Calculated properties

1. MnPaF6 (manganese protactinium fluoride) (space group #225): r²SCAN+U V/N 20 Å³/atom
2. W4Al2CN (space group #164): DFT (r2SCAN) V/N 13 Å³/atom
3. ThAlH (space group Cmcm): r²SCAN+rVV10 V/N 18 Å³/atom
4. hcp Ru (space group P63/mmc), at 3 GPa: SCAN V/N 13 Å³/atom; vs experiment: Ru (P63/mmc) at ambient pressure: volume = 13.57 Å³/atom (diffraction)
5. LiTiTe2 (lithium titanium telluride) (space group #164): r²SCAN+D4 V/N 24 Å³/atom
6. Cs4UO5 (cesium uranium oxide) (space group #79): DFT-PBEsol V/N 24 Å³/atom
7. Ru-Ir compound Ru2Ir (space group #164): rev-vdW-DF2 V/N 14 Å³/atom
8. LaBiO2Cl2 (space group P4/nmm): DFT (r2SCAN) V/N 19 Å³/atom